Simulation summary

Ca6As2PI3 (space group C2/m) by r2SCAN+rVV10 => volume 30 Å³ per atom
Zn3In2Se6 (space group R3), Li on the Zn site by r2SCAN+rVV10 with HSE06 band edges (remark: further charges may be stable) => zero-phonon energy for electron capture at a centre of charge 0 1.23 eV, lattice relaxation energy for electron capture by the 0 charge state 0.41 eV, ⟨ħω⟩ (e⁻ capture, initial q = 0) 23 meV, Huang–Rhys factor (lower bound) for electron capture in the 0 charge state 17.9, classical energy barrier to non-radiative electron capture by the defect in charge state 0 0.41 eV, emission peak energy for radiative electron capture in charge state 0 0.82 eV
KYbO2 (space group P63/mmc) by r2SCAN meta-GGA => ΔHf -2.8 eV atom⁻¹
Pd4Se (space group P-421c) by r2SCAN meta-GGA => unscreened Drude plasma frequency ħω_p 2.62 eV, minimum unscreened plasma energy over polarizations 2.31 eV, plasmonic quality factor −ε1/ε2 at 633 nm 0.09, fraction of incident sunlight absorbed by an opaque specimen 44 %, VLT (10 nm film) 30 %, hyperbolic window width 0.00 eV
Hf3V3N (space group Fd-3m) by r2SCAN meta-GGA => nearest-neighbour Hf–N distance 2.25 Å, V–V nearest-neighbor distance 2.57 Å
BiCrTaO6 (space group Cmm2) by r2SCAN+U => shear elastic modulus 86.2 GPa, Young's modulus E 225 GPa, Poisson's ratio 0.31, density 8.15 g/cc, K 190 GPa, universal anisotropic index 1.9
C6H6B2F2O4 (space group P-1) by rVV10 => volume 9 Å³ per atom; vs experiment: volume 9.34 Å³/atom (100 K, diffraction)
NaAgPbBr4 (space group Imma) by r2SCAN+SOC => spin splitting of the valence band 0.00 meV, valence-band spin-splitting strength αv 0.00 eV Å, spin-splitting energy ΔE (CB) 0.00 meV, conduction band spin splitting parameter αc 0.00 eV Å
F-43m BeS(110) on Im-3 IrP3(110) by r2SCAN+rVV10 => ideal work of separation (W_sep) 0.73 J m⁻², d_min (film–substrate) 2.11 Å, interfacial dipole -0.30 eV
KFeGaF6 (space group C2/c) by r2SCAN+U => Ga-site Vzz 1.12 ×10²¹ V/m², Ga-site field-gradient asymmetry parameter 0.14, magnitude of e²qQ/h at the Ga site 4.61 MHz, position of the highest-frequency peak in the gallium NQR spectrum 2.31 MHz
Tl3AsS3 (space group R3m) by r2SCAN+rVV10 and r2SCAN (remark: signs depend on the cell's orientation) => piezoelectric matrix element d15 (strain-charge form) 36.1 pC/N, piezoelectric matrix element d22 (strain-charge form) -5.8 pC/N, piezoelectric matrix element d31 (strain-charge form) -5.1 pC/N, piezoelectric matrix element d33 (strain-charge form) 24.4 pC/N
C4H3Cl4O4Rb (space group P-1) by r2SCAN+rVV10 shifted to the HSE06 gap => refractive index in the long-wavelength limit 1.64, high-frequency dielectric constant 2.70, optical constant n at 589 nm 1.66, static electronic birefringence 0.116, birefringence at 589 nm 0.124, reciprocal dispersive power 53